TaP (I41md) by r2SCAN, harmonic => entropy of lattice vibrations at 298 K at the r2SCAN level 48.8 J/(mol K), highest q = 0 phonon frequency from the analytic part of the r2SCAN dynamical matrix 412 1/cm, most negative vibrational frequency with the r2SCAN meta-GGA (0 if all frequencies are real) 0 1/cm, r2SCAN frequency of the lowest optical mode at Γ (negative values denote imaginary frequencies) 143 1/cm, r²SCAN mean phonon frequency 258 1/cm, ZPVE (r²SCAN) 47.9 meV per atom [measured: highest zone-centre phonon = 411 cm⁻¹ (single crystal, Raman at room temperature)]
InCuHo (P-62m) by r2SCAN => vibrational entropy S_vib at T = 50 K 17.1 J/(mol K), vibrational entropy S_vib at T = 100 K 50.1 J/(mol K), vibrational entropy S_vib at T = 200 K 95.7 J/(mol K), vibrational entropy S_vib at T = 298 K 124.2 J/(mol K), vibrational entropy S_vib at T = 600 K 175.8 J/(mol K), vibrational entropy S_vib at T = 1000 K 213.9 J/(mol K)